{"formula": "Ruddlesden–Popper Ba3Sn2O7", "case": "Ho on the Ba site, site 4e at 0 0 0.19", "xc": "r2SCAN with HSE06 band edges", "remark": "4f levels left out", "charge-state transition level (+1/0) referenced to the VBM [eV]": 3.52, "charge-state transition level (+1/0) under the CBM [eV]": 0.02}
{"formula": "CsMg3ZnPAs2", "sg": "Pmm2", "case": "-0.5% biaxial strain in the (010) plane", "xc": "r2SCAN meta-GGA", "maximum first-shell Zn–neighbour separation r_max [Å]": 3.189, "strain perpendicular to the (010) plane [%]": 0.181}
{"formula": "Ba6NiPd", "sg": "P-31c", "xc": "r2SCAN meta-GGA", "Ba 5d PDOS at EF (states/eV/Ba atom)": 0.59, "Ni 3d PDOS at EF (states/eV/Ni atom)": 0.12, "Pd 4d PDOS at EF (states/eV/Pd atom)": 0.045}
{"formula": "BaGdAgS3", "sg": "Cmcm, No. 63", "case": "at 300 K", "xc": "r2SCAN+rVV10", "median phonon group velocity (heat-carrying modes, κ_max direction) [km/s]": 1.7, "median heat-carrier lifetime in the most thermally conductive direction [ps]": 9.9}
{"formula": "Fe2CoAlC", "sg": "P4/mmm, No. 123", "xc": "GGA-PBEsol", "calculated density [g/cc]": 6.881, "average nearest-neighbor distance [Å]": 2.002, "length of lattice vector a [Å]": 3.699, "c-axis lattice parameter [Å]": 3.696, "mean distance between the cobalt site and the 2 closest atoms [Å]": 1.848}
{"formula": "Ho5Co4Si14", "sg": "P21/c", "xc": "r2SCAN meta-GGA", "volume [Å³ per atom]": 15.9, "lab value": "volume = 16.06 Å³/atom (diffraction)"}
{"formula": "Cu5Al6", "sg": "Immm, No. 71", "xc": "PET-OMat-S (machine-learned potential)", "remark": "without LO-TO splitting", "maximum zone-center phonon frequency (no LO-TO splitting) [cm-1]": 330}
{"formula": "Mg4Rh2AlSi", "sg": "P-6m2", "xc": "r2SCAN meta-GGA", "volume [Å³ per atom]": 17.1}
{"formula": "BaBF5", "sg": "Pmn21, No. 31", "case": "+1% biaxial strain in the (001) plane", "xc": "HSE06 hybrid DFT", "volume [Å³ per atom]": 14.1}
{"formula": "La3Y2Ga3O12", "sg": "Ia-3d, No. 230", "case": "at 600 K", "xc": "r2SCAN meta-GGA", "median mean free path of heat-carrying phonons [nm]": 35, "median group velocity of heat-carrying phonons [km/s]": 3.0, "median relaxation time τ of the heat carriers [ps]": 8.5}
{"formula": "HfTi3N4", "sg": "Cmmm, No. 65", "xc": "r2SCAN meta-GGA", "plasma energy ħω_p [eV]": 7.0, "square root of the mean-square Fermi velocity [×10⁶ m/s]": 0.68, "ω_log [meV]": 29, "Allen–Dynes root-mean-square phonon frequency ω2 [meV]": 38, "λ⟨ω²⟩ [meV²]": 1200, "λ-weighted median phonon energy [meV]": 26}
{"formula": "TiIr2Zn", "sg": "Fm-3m, No. 225", "xc": "r2SCAN meta-GGA", "calculated VBM–CBM gap [eV]": 0.00}
{"formula": "Bi2CuSbO6", "sg": "P21/c, No. 14", "case": "Sb vacancy", "xc": "r2SCAN with HSE06 band edges", "remark": "further charges may be stable", "number of unpaired electrons per defect of charge -2": 1, "number of unpaired electrons per defect of charge -3": 2, "number of unpaired electrons per defect of charge -4": 1, "number of unpaired electrons per defect of charge -5": 0.00}
{"formula": "Y2Ni3Al", "sg": "P63/mmc, No. 194", "xc": "r2SCAN meta-GGA", "unscreened plasma frequency [eV]": 3.43, "Fermi velocity vF (rms) [×10⁵ m/s]": 3.14, "ρ·λ [×10⁻¹⁶ Ω m²]": 14.0, "lowest plasma frequency ωp [eV]": 2.93, "max. plasma freq. [eV]": 4.27, "ρλ along the most favorable axis [×10⁻¹⁶ Ω m²]": 9.54}
{"formula": "TaNbWMo", "sg": "I4/mmm, No. 139", "case": "-1% biaxial strain in the (001) plane", "xc": "HSE06 hybrid DFT", "frequency of the lowest Γ-point optical mode (negative values denote imaginary frequencies) [cm-1]": 117.6}
{"formula": "glassy AgGeSeS (atomic ratio Ag:Ge:Se:S = 11:20:47:22)", "xc": "r2SCAN with HSE06's shift", "remark": "a learned potential made the glass", "n(1550 nm)": 2.670}
{"formula": "CaPd5C3", "sg": "P1, No. 1", "xc": "r2SCAN meta-GGA", "calculated VBM–CBM gap [eV]": 0.00}
{"formula": "SnGe2Si5", "sg": "Pmm2, No. 25", "xc": "r2SCAN meta-GGA", "E_form [eV/atom]": 0.08}
{"formula": "ZrN", "sg": "P-62m, No. 189", "xc": "r2SCAN+SOC", "mean density of states in a window of roughly ±0.2 eV centred on EF [states/eV per atom]": 0.663}
{"formula": "NbAsPCl13", "sg": "Cmc21, No. 36", "xc": "r2SCAN+rVV10", "me* [m₀]": 43.00}
{"formula": "Pd2PtCu5", "sg": "I4/mmm, No. 139", "xc": "r2SCAN meta-GGA", "density of states at the Fermi level with spin-orbit coupling [per eV per atom]": 0.27}
{"formula": "CeIr2Zn20", "sg": "Fd-3m, No. 227", "xc": "r2SCAN meta-GGA", "bulk modulus under hydrostatic loading [GPa]": 107}
{"formula": "trigonal SrZn2P2 (0001) grown on cubic GaAs (111)B", "xc": "r2SCAN+rVV10", "W_sep [J m⁻²]": 1.08, "minimum interfacial distance [Å]": 2.44, "interface dipole Δ [eV]": -0.183}
{"formula": "Ag2CuSn2", "sg": "C2/m", "xc": "PET-OMat-S (machine-learned potential)", "volume [Å³ per atom]": 20.2}
{"formula": "Yb3Co2H12", "sg": "P-3m1, No. 164", "xc": "r2SCAN meta-GGA", "average atomic basin volume of ytterbium from Bader analysis [Å3]": 15.0, "average atomic basin volume of cobalt from Bader analysis [Å3]": 10.7, "average atomic basin volume of hydrogen from Bader analysis [Å3]": 6.7}
{"formula": "Y2Zr2O7 pyrochlore", "case": "electron carriers", "xc": "r2SCAN + SOC", "300 K Seebeck coefficient when doped to 1e+18 carriers per cubic centimeter [uV/K]": -460, "300 K Seebeck coefficient when doped to 1e+19 carriers per cubic centimeter [uV/K]": -266, "300 K Seebeck coefficient when doped to 1e+20 carriers per cubic centimeter [uV/K]": -102, "300 K Seebeck coefficient when doped to 1e+21 carriers per cubic centimeter [uV/K]": -26}
{"formula": "Ba5Ca", "sg": "C2/m, No. 12", "xc": "r2SCAN meta-GGA", "bulk modulus under hydrostatic loading [GPa]": 8.8}
{"formula": "BaCa(O2)2", "sg": "P-1, No. 2", "case": "hole carriers", "xc": "r2SCAN + SOC", "maximum power factor divided by relaxation time at 300 K [×10¹⁰ W/(m K² s)]": 22, "maximum power factor divided by relaxation time at 600 K [×10¹⁰ W/(m K² s)]": 47, "maximum power factor divided by relaxation time at 900 K [×10¹⁰ W/(m K² s)]": 56}
{"formula": "Ag2CuTe2S6", "sg": "C2/m, No. 12", "xc": "r2SCAN meta-GGA", "E_form [eV/atom]": 0.00}
{"formula": "BaNi6Al12", "sg": "R-3m, No. 166", "xc": "r2SCAN meta-GGA", "optical reflectivity R at 450 nm [%]": 55, "optical reflectivity R at 550 nm [%]": 59, "optical reflectivity R at 633 nm [%]": 61, "optical reflectivity R at 650 nm [%]": 61}
{"formula": "La2FeMo3C4", "sg": "C222, No. 21", "xc": "MACE-MPA-0 (machine-learned potential)", "remark": "doubtful: the cell and its end members may not have kept one structure", "energy relative to the composition-weighted average of LaFe2C2 and LaMo2C2 in their I4/mmm forms [meV/atom]": 24.38}
{"formula": "TlY(SeO4)2", "sg": "P-3m1, No. 164", "xc": "r2SCAN meta-GGA", "selenium 4p occupation number per atom": 1.4, "mean energy of the filled selenium 4p states measured from the valence band edge [eV]": -5.17, "oxygen 2p occupation number per atom": 4.9, "mean energy of the filled oxygen 2p states measured from the valence band edge [eV]": -1.96}